Ba2VN3 (No. 64), Ni_V, at the chemical potential limit most favorable to the defect / r2SCAN with HSE06 band edges / formation energy (EF = Eg/2): 1.82 eV
BaLaTe2F (No. 129) / DFT-HSE06 / density ρ: 5.475 g/cm^3 / mean distance to the closest neighbouring atom: 2.908 Å / unit cell dimension a: 4.577 Å / c-axis lattice parameter: 15.94 Å / mean first-shell distance ⟨R⟩ for the Te site: 3.250 Å
LiRhSe2 (No. 164) / DFT-r2SCAN / non-SOC r2SCAN band gap: 0.78 eV
Cs2CdSnTe4 (No. 121) / AMSET (r2SCAN's bands fitted to HSE06's, with spin-orbit coupling) / μe (AMSET, 300 K): 49.1 cm2/V·s / maximum n-type power factor at 300 K (AMSET): 5.7 μW/(cm K²) / AMSET-predicted Seebeck coefficient α at 300 K for 10¹⁹ cm⁻³ electron doping: -194 μV/K / peak n-type ZT at 300 K with an assumed lattice thermal conductivity: 0.15 / μe (AMSET, 300 K, second-best axis): 51 cm2/V·s / polar optical phonon scattering rate of electrons in the pure crystal at 300 K: 84.1 per ps
RbFeInCl6 (No. 5) / r2SCAN+U+rVV10 / average spin moment per Fe atom including induced moments: 4 μB
KNiPO4 (No. 148) / DFT-HSE06 / theoretical energy gap: 5.58 eV
BaFe8As4 (No. 87) / DFT-r2SCAN / EFG Vzz (Ba): 7.21 ×10²¹ V/m² / η of the EFG at Ba: 0.47 / Ba quadrupolar coupling magnitude: 41.1 MHz / max. NQR freq. (Ba): 21.3 MHz / EFG Vzz (As): 4.85 ×10²¹ V/m² / η of the EFG at As: 0.84
In3SbSe6 (No. 11) / DFT-HSE06 / theoretical direct gap Eg^dir: 1.33 eV / theoretical electronic band gap Eg with SOC included: 1.10 eV / theoretical direct band gap with SOC: 1.30 eV
ZrTiSbAs (No. 164) / DFT-r2SCAN / ρλ along the worst axis: 49.7 ×10⁻¹⁶ Ω m²
IrTi7 (No. 139) / SevenNet-l3i5 (machine-learned potential) (remark: doubtful: it relaxed to a cell whose proportions differ from the given one's by over 8%) / volume: 16.6 Å3/atom
amorphous antimony-tellurium-selenium (18 at.% Sb, 31 at.% Te and 51 at.% Se) / r2SCAN+rVV10 (remark: a learned potential made the glass) / harmonic specific heat at 500 K: 0.242 J/(g K) / harmonic specific heat at 600 K: 0.243 J/(g K)
Ag7Al (No. 225) / DFT-PBEsol / lowest ω_opt(Γ) (< 0 if imaginary): 51.09 cm^-1 / electron-phonon coupling parameter: 0.217 / conduction-electron mean free path at 300 K: 24.20 nm
K4PoO4 (P-1) / DFT-r2SCAN / 3p orbital population per K atom (occupied states): 6.0 / K 3p-band center vs. VBM (occupied states): -13.19 eV / 6p orbital population per Po atom (occupied states): 2.0 / Po 6p-band center vs. VBM (occupied states): -4.12 eV / 2p orbital population per O atom (occupied states): 5.1 / O 2p-band center vs. VBM (occupied states): -1.85 eV
CaPt5P (No. 123) / DFT-r2SCAN / 3d-projected local density of states at the Fermi level per eV per calcium atom: 0.077 / 5d-projected local density of states at the Fermi level per eV per platinum atom: 0.33 / 3p-projected local density of states at the Fermi level per eV per phosphorus atom: 0.15
Sn2TeSe2 (No. 71) / r2SCAN+rVV10 / absorption cross section per particle volume (C_abs/V) for a small sphere immersed in water, 400 to 700 nm: 13 μm²/μm³ / absorption cross section per particle volume (C_abs/V) for a small sphere immersed in water, 700 to 1350 nm: 6.7 μm²/μm³
Ni3C (No. 167), biaxially strained by +2% in the (10-10) plane / DFT-PBEsol / average DOS within approximately ±0.2 eV of the Fermi level: 0.657 states/eV per atom / strain energy Es: 6.265 meV atom⁻¹ / mean in-plane normal stress in the tension-positive convention: 5.350 GPa
K2PdBr5 (No. 107) / r2SCAN+rVV10 / ab-plane effective electron mass: 0.53 mₑ / c-axis electron effective mass: 4.0 mₑ
NaAc5S8 (No. 82) / r2SCAN+rVV10 / EFG Vzz (Na): 0.55 ×10²¹ V/m² / η of the EFG at Na: 0.00 / Na quadrupolar coupling magnitude: 1.37 MHz / max. NQR freq. (Na): 0.686 MHz
Pb2UTeO8 (No. 14) / DFT-r2SCAN / centre of the most intense infrared absorption band: 730 cm^-1 / intensity of the strongest infrared line: 1958 km/mol / total integrated IR intensity: 11560 km/mol / highest longitudinal-optic (LO) polar mode frequency: 825 cm^-1
Ga2Al3P2Sb3 (No. 160), at a pressure of 3 GPa / DFT-HSE06 / unit cell dimension a: 4.092 Å / c-axis lattice parameter: 50.49 Å / density ρ: 4.407 g/cm^3 / mean distance to the closest neighbouring atom: 2.454 Å / minimum first-shell distance around P: 2.347 Å / longest center-to-vertex distance in the P coordination polyhedron: 2.449 Å
Ti5Si4(100) [P4_12_12]/titanium dioxide (110) [P4_2/mnm] junction / r2SCAN+rVV10 / closest atomic contact across the interface: 1.98 Å / dipole-induced potential shift at the interface: -1.22 eV
aluminum antimonide (111)A [F-43m]/indium phosphide (111)B [F-43m] junction, lattice match 4 / r2SCAN+rVV10 / work per unit area to separate the interface into two free surfaces: 2.26 J/m² / closest atomic contact across the interface: 2.37 Å / dipole-induced potential shift at the interface: -0.564 eV
ErAu2 (No. 139) / DFT-r2SCAN / 5d orbital population per Er atom (occupied states): 2.3 / centre of gravity of the occupied Er 5d states with respect to the Fermi energy: -3.16 eV / 5d orbital population per Au atom (occupied states): 9.6 / centre of gravity of the occupied Au 5d states with respect to the Fermi energy: -4.93 eV
pyrochlore Dy2Ti2O7 / DFT-r2SCAN / conduction-band effective mass: 1.20 mₑ
Mn (Im-3m) / DFT-r2SCAN / volume: 14.9 Å3/atom; vs measured: Mn (I-43m): volume 12.21 Å³/atom (298 K, diffraction)
LaY2Ni2 (No. 15) / DFT-r2SCAN / EFG Vzz (Ni): -8.07 ×10²¹ V/m² / η of the EFG at Ni: 0.56 / Ni quadrupolar coupling magnitude: 31.6 MHz / max. NQR freq. (Ni): 16.6 MHz
P-Cu2MoS4, Cl_S / r2SCAN+rVV10 with HSE06 band edges / unpaired-spin count for q = +1: 0.00 / unpaired-spin count for q = 0: 1
Fr2Tl3Pb (No. 15) / DFT-r2SCAN / electronic density of states at the Fermi level N(EF): 0.39 per eV per atom
ZrMn6GaSn5 (No. 187) / DFT-r2SCAN / mean energy for a set of vacant lattice sites: 1.08 eV
Zn2Ge2AsP3 (No. 5), (30-1) facet / DFT-r2SCAN / surface energy per unit area: 0.87 J/m²
Zn4Ti3Ge3O16 (No. 155) / DFT-r2SCAN / K0: 147 GPa
CsIn2ClBr2 (I4/mmm) / PET-MAD-S 1.6 (machine-learned potential) (remark: without LO-TO splitting) / highest phonon wavenumber at q = 0 (without LO–TO splitting): 133 cm^-1